First-principles data

Ag2ClI (P3m1) / GFN1-xTB (tight binding) (remark: without LO-TO splitting) / highest zone-center phonon frequency: 191 cm⁻¹
Ir2 Mg1 Si1 (P4/mmm) / r²SCAN / states at Fermi level with spin-orbit coupling: 0.34 per eV per atom / cohesive energy with spin-orbit coupling: 5.39 eV/atom
Ag2 Cd1 Se2 Si1 Te2 (Fmm2) / r2SCAN with spin–orbit coupling (remark: The undoped crystal's own electrons and holes change the coefficient by 10 μV/K or more up to 10¹⁸ per cm³ at 600 K and up to 10¹⁹ at 900 K, and the second set's often at heavier doping and lower temperature too. Those values, of which some even have their sign reversed, hang on the gap, and on giving electrons and holes the same relaxation time. r2SCAN usually makes a gap too narrow. HSE06 gives these bands a gap of 0.91 eV) / undoped Seebeck coefficient with scattering by density of states (300 K): -746 μV/K / undoped Seebeck coefficient with scattering by density of states (600 K): -364 μV/K / undoped Seebeck coefficient with scattering by density of states (900 K): -234 μV/K
Mo1 O2 V1 (Pc) / r2SCAN+U / rms displacement at 298 K (O, a): 0.069 Å / rms displacement at 298 K (O, b): 0.074 Å / rms displacement at 298 K (O, c): 0.074 Å
Rb2 Sn1 Te4 Zn1 (I-42m) / r2SCAN+rVV10 / electrons per atom (filled shells, Rb 4p): 6.0 / band centre from the valence band top (filled shells, Rb 4p): -11.03 eV / electrons per atom (filled shells, Zn 3d): 10 / band centre from the valence band top (filled shells, Zn 3d): -6.39 eV / electrons per atom (filled shells, Sn 5s): 1.4 / band centre from the valence band top (filled shells, Sn 5s): -7.54 eV
gugiaite (Ca2BeSi2O7) / r²SCAN / mean phonon frequency (Ca): 211 cm-1 / mean phonon frequency (Be): 650 cm-1 / mean phonon frequency (Si): 597 cm-1 / mean phonon frequency (O): 504 cm-1
Ga8 Ir1 Sc2 (P4/mmm) / r²SCAN / absorption of a small sphere in water (400 to 700 nm): 12 μm²/μm³ / absorption of a small sphere in water (700 to 1350 nm): 4.4 μm²/μm³
Co3Se4 (C2/m) / r2SCAN+rVV10 / volume: 16.6 Å³ per atom [experiment: volume 16.29 Å³/atom (diffraction)]
Fe6 Ge6 Hf1(0001) (P6/mmm) / RPBE (remark: on (0001), next to Fe) / energy of H2's fragments side by side in RPBE: -0.67 eV
As1 Cl1 Co1 O2 (P2_1/m) / r2SCAN+U / Curie Weiss temperature: -18 K
3R-molybdenum sulfide selenide (R3m), selenium monovacancy (V_Se), at the allowed chemical potentials that minimize its formation energy / r2SCAN+rVV10 with HSE06 band edges / formation energy with Fermi level in mid gap: 1.53 eV
Cd2 S7 Zn5 (R3m), neutral zinc monovacancy (V_Zn) (site 1 of 5), 42-atom supercell, elemental reference states / HSE (remark: doubtful: it includes the strain energy of another functional's geometry) / formation energy: 5.33 eV
ordered SnS1.75Se0.25 (R3m) / GGA-PBEsol / bulk modulus: 40 GPa
Ba1 Mg2 Sb2(101) (I4/mmm), top layer Sb, then Mg, from the bulk band edges / r2SCAN+rVV10 / surface ionization energy: 4.74 eV
Ag3 Ba1 Cd2 (P6/mmm) / r²SCAN / plasma frequency: 5.25 eV / rms Fermi velocity: 8.17 ×10⁵ m/s / resistivity times mean free path: 15.5 ×10⁻¹⁶ Ω m² / lowest plasma frequency: 4.23 eV / highest plasma frequency: 6.84 eV / resistivity times mean free path along best axis: 9.86 ×10⁻¹⁶ Ω m²
Ca1 O4 Sn1 Sr1 (Pmc2_1) / HSE / formation energy: -2.46 eV per atom